With r2SCAN, we obtain for cubic Laves phase LuAl2 an atomic volume of 19.1 A^3/atom.
Calculations on rhombohedral ZnGaPS (space group R3m, rhombohedral) with LDA yield an E_f of -0.63 eV atom⁻¹.
Calculations on LiMgPdSn-type MnFeCoGa with PBEsol+SOC yield an electronic DOS in a window of about ±0.2 eV centered on the Fermi energy of 1.090 states/eV per atom, a max. atomic spin moment ms of 2.700 μ_B and a maximum absolute m_orb over all atomic sites of 0.044 μ_B.
Calculations on tetragonal Sc2Ni6P5 (space group I4/mmm, tetragonal) with r2SCAN yield a Vzz(Sc) of -0.81 ×10²¹ V/m², a Sc-site field-gradient asymmetry parameter of 0.00, an absolute value of the nuclear quadrupole coupling constant of scandium of 4.31 MHz and a highest Sc NQR frequency of 0.924 MHz.
Calculations on CsCoFe2Cl8 (space group P-1) with r2SCAN+U+rVV10 yield an absolute value of the nuclear quadrupole coupling constant of cobalt of 84.8 MHz, a highest Co NQR frequency of 18.1 MHz, a Vzz(Fe) of 10.6 ×10²¹ V/m² and a Fe-site field-gradient asymmetry parameter of 0.37.
Calculations on monoclinic Na3Ce2HfS6 (space group C2/m, monoclinic) with r2SCAN yield an intraband plasma frequency of 1.38 eV, a Fermi-surface rms average of vF of 1.94 ×10⁵ m/s, a ρ·λ of 53.1 ×10⁻¹⁶ Ω m², a minimum plasma frequency of 1.08 eV, a plasma frequency along the direction where it is highest of 1.55 eV and a ρ0λ along the best axis of 43.2 ×10⁻¹⁶ Ω m².
Calculations on rhombohedral NiTeO3 (space group R-3, rhombohedral) with r2SCAN+U yield a maximum local moment m_max of 1.70 μ_B, a magnetisation μ0M of 0.00 T and an energy change from FM to the most stable non-FM ordering of -9 meV per magnetic atom. When NiTeO3 (Pnma) is measured, the ordered moment is 1.88 μB (for Ni, along b, 2.5 K, neutron powder diffraction).
Calculations on hexagonal ScV3B8 (space group P6/mmm, hexagonal) with r2SCAN yield a compression modulus of 266 GPa.
Calculations on a (211)-oriented surface of tetragonal NiRuAl2 (space group P4/mmm, tetragonal) (NSP calculation) with r2SCAN yield an E_surf of 2.54 J/m2.
Calculations on the point defect C_Sb in rhombohedral CdAlSbTe (space group R3m, rhombohedral) with DD-RSH-CAM yield a (0/-1) charge transition level above the VBM of 0.05 eV and a (0/-1) charge transition level below the CBM of 1.92 eV.
With r2SCAN, we obtain for a (112)-oriented surface of tetragonal Ag2HgGeS4 (space group I-42m, tetragonal) (top layer S, then Ag2HgGe and, on the other side, top layer 3 S, then Ag2HgGe) an average surface energy of 0.40 J/m2, an E − E_VBM of occupied surface states of 0.19 eV and a mean tensile surface stress τ (in-plane average) of 0.1 N/m.
With r2SCAN with spin–orbit coupling, we obtain for orthorhombic SrNb8O14 (space group Pbam, orthorhombic) (remark: The undoped crystal's own electrons and holes change the coefficient by 10 μV/K or more up to 10¹⁸ per cm³ at 300 K, up to 10²⁰ at 600 K and up to 10²¹ at 900 K, and the second set's often at heavier doping and lower temperature too. Those values, of which some even have their sign reversed, hang on the gap, and on giving electrons and holes the same relaxation time. r2SCAN usually makes a gap too narrow. HSE06 gives these bands a gap of 0.92 eV) a relaxation-time-normalized electrical conductivity of the undoped crystal at 300 K of 0.0025 ×10¹⁸ per Ω m s, a relaxation-time-normalized electrical conductivity of the undoped crystal at 600 K of 0.29 ×10¹⁸ per Ω m s and a relaxation-time-normalized electrical conductivity of the undoped crystal at 900 K of 1.6 ×10¹⁸ per Ω m s.
With HSEsol, we obtain for triclinic Pb7CuSn8Te16 (space group P1, triclinic) a calculated bandgap energy of 0.00 eV.
With r2SCAN+rVV10 shifted to the HSE06 gap, we obtain for hexagonal W3MoSe4S4 (space group P-6m2, hexagonal) a n∞ of 3.47, an electronic dielectric constant of 12.1, a refractive index at 589 nm of 4.25, a long-wavelength birefringence of 0.726, a birefringence value (Δn) at λ = 589 nm of 1.403 and a direct absorption onset at α = 1 μm⁻¹ of 1.83 eV.
Calculations on monoclinic C2H4AgN5O5 (space group Cc, monoclinic) with r2SCAN+rVV10 yield a single-crystal elastic constant C46 of 0.9 GPa.
With AM05, we obtain for the (100) surface of KAgF3 (space group Pnma) (9.2 Å film) an electronic DOS in a window of about ±0.2 eV centered on the Fermi energy of 0.247 states/eV per atom.